formula, space group, system, measured, method, remark, result
MnMg₂BaSe₄, Cmcm, -, -, DFT-HSE06, -, calculated smallest direct gap 2.70 eV
C₁₈H₁₀Cl₂O₂S₂, P1̄, pressurized to 3 GPa, "C18H10Cl2O2S2 (P-1) at ambient pressure: optical gap 2.08 eV (295 K, optical spectroscopy)", HSE06+D3, -, calculated bandgap 1.9 eV
Ti₃O₃N₂, Cmcm, interstitial Ti, -, r²SCAN with HSE06 band edges, further charges may be stable, (4+/3+) thermodynamic transition level above the valence band edge 1.84 eV; (4+/3+) thermodynamic transition level below the conduction band edge 0.89 eV; (3+/2+) thermodynamic transition level above the valence band edge 2.07 eV
γ-copper monobromide, F4̄3m, -, C44 14.7 GPa, DFT-HSE06, -, single-crystal elastic constant C33 50.2 GPa; single-crystal elastic constant C44 17.2 GPa; single-crystal elastic constant C66 17.2 GPa